First-principles data

Task: estimate the DFT-PBE result for Cr<sub>3</sub>CsS<sub>5</sub> (space group C2/m, #12).
Answer: largest atomic moment 2.66 μB, magnetisation 0.00 T and lead of parallel spins over the best other order -39 meV per magnetic atom

Task: estimate the DFT-r2SCAN result for ReSnF<sub>8</sub> (space group P4/mmm, #123).
Answer: largest atomic moment 1.34 μB, magnetisation 0.00 T and lead of parallel spins over the best other order -146 meV per magnetic atom

Q: What does DFT-r2SCAN give for La2FeGaO6 (space group R-3)?
A: The largest atomic moment is 3.89 μB, the magnetisation is 0.00 T and the lead of parallel spins over the best other order is -31 meV per magnetic atom.

Task: estimate the r2SCAN+U result for Li2Lu2FeO5 (space group C2/m).
Answer: largest atomic moment 3.40 μB, magnetisation 0.00 T and lead of parallel spins over the best other order -28 meV per magnetic atom

Q: What does r2SCAN+U+rVV10 give for Na2CrCl4 (space group P21/c)?
A: The largest atomic moment is 3.45 μB, the magnetisation is 0.00 T and the lead of parallel spins over the best other order is -2 meV per magnetic atom.

Task: estimate the DFT-r2SCAN result for alpha′-V<sub>2</sub>NaO<sub>5</sub>.
Answer: largest atomic moment 0.36 μB, magnetisation 0.00 T and lead of parallel spins over the best other order -12 meV per magnetic atom

Task: estimate the DFT-r2SCAN result for Zn2NiGeO5 (space group Cm) (remark: the magnetic order is undecided).
Answer: largest atomic moment 1.60 μB, magnetisation 0.25 T and lead of parallel spins over the best other order 0.0 meV per magnetic atom

Task: estimate the DFT-HSE06 result for lithium nickel phosphate (space group Cmcm, #63).
Answer: largest atomic moment 1.74 μB, magnetisation 0.00 T and lead of parallel spins over the best other order -6 meV per magnetic atom
Experiment gives LiNiPO4 (Pnma) an ordered moment of 2.2 μB (for Ni, give or take 0.2, at 5 K, by neutron diffraction, on a single crystal).

Task: estimate the r2SCAN+rVV10 result for Gd<sub>2</sub>PbTe<sub>4</sub> (space group P2/m, #10).
Answer: largest atomic moment 7.03 μB, magnetisation 0.00 T and lead of parallel spins over the best other order -2 meV per magnetic atom

Task: estimate the DFT-r2SCAN result for MnCoSn (space group P63/mmc).
Answer: largest atomic moment 3.75 μB, magnetisation 1.17 T, size of the spin polarisation at Fermi level 12 % and lead of parallel spins over the best other order 24 meV per magnetic atom
In the lab, it shows a saturation moment per atom of 0.7 μB (Ni2In type).

Q: What does DFT-r2SCAN give for Sr2GdNbO6 (space group P21/c) (remark: the magnetic order is undecided)?
A: The largest atomic moment is 6.84 μB, the magnetisation is 0.57 T and the lead of parallel spins over the best other order is 0.0 meV per magnetic atom.

Q: What does r2SCAN+U+rVV10 give for Na2CoO3 (space group Cmc21)?
A: The largest atomic moment is 2.90 μB, the magnetisation is 0.00 T and the lead of parallel spins over the best other order is -221.5 meV per magnetic atom.